compound	space group	functional	remark	result	measured
CoLaCa2Ba	P4/mmm, #123	r2SCAN	metallic, and in good metals electrons carry most of the heat	Pugh's ratio B/G 1.38; longitudinal sound velocity 3.44 km/s; shear sound velocity 2.09 km/s; Debye sound velocity vD 2.31 km/s; Debye temperature 206 K; lower limit of lattice thermal conductivity 0.38 W m-1 K-1	-
perovskite SnBaO3	-	r2SCAN	-	ΔEf -2.46 eV atom⁻¹	-
Cu2Sb-type Mn2Sb	-	revPBE+D3	-	ΔEf -0.04 eV atom⁻¹	formation enthalpy = -27.6 kJ/mol (powder, 298 K, high-temperature direct synthesis calorimetry)
LaAlNpO6	P-31c	r²SCAN+U	-	net spin moment 0.11 μB/atom	-
α-MnS	Fm-3m, #225	r2SCAN	-	C11 150 GPa; C12 50.8 GPa; C44 46.4 GPa	C11 = 143 GPa (NaCl structure), C12 = 74 GPa (NaCl structure), C44 = 52 GPa (NaCl structure)
C12H12CoN10O2	Aea2, #41	HSE06	-	calculated lowest direct bandgap 3.92 eV	-
spinel ZnGa2O4	Fd-3m	HSEsol	-	calculated lowest direct bandgap 4.72 eV	-
Fe4Sb3	C2/m, #12	r2SCAN	-	total spin moment M_spin with spin–orbit coupling (SOC) 10.27 μB per formula unit	-
AgMo3	Pm-3n, #223	r2SCAN	-	ΔEf 0.43 eV atom⁻¹	-
Bi2Sn4In5	C2/m, #12	r2SCAN	-	Sn 5p orbital occupancy per atom 2.3; occupied Sn 5p band center relative to the Fermi level -3.09 eV; Bi 6s orbital occupancy per atom 1.8; occupied Bi 6s band center relative to the Fermi level -10.79 eV; Bi 6p orbital occupancy per atom 3.1; occupied Bi 6p band center relative to the Fermi level -2.56 eV	-
TlNF	P21/c	r²SCAN+rVV10 shifted to the HSE06 gap	-	RI (long-wavelength limit) 1.81; high-frequency dielectric constant ε∞ 3.27; n at 589 nm 1.86; long-wavelength birefringence 0.104; optical birefringence at 589 nm 0.121; Abbe value 21	-
La6AsP2Se3	C2/m, #12	r²SCAN+rVV10	-	plasma frequency 3.71 eV; Fermi velocity vF (rms) 6.14 ×10⁵ m/s; product of electrical resistivity ρ and carrier mean free path λ 22.8 ×10⁻¹⁶ Ω m²; minimum plasma frequency 3.50 eV; maximum Drude plasma frequency 3.84 eV; resistivity scaling figure of merit ρλ for the best axis 21.9 ×10⁻¹⁶ Ω m²	-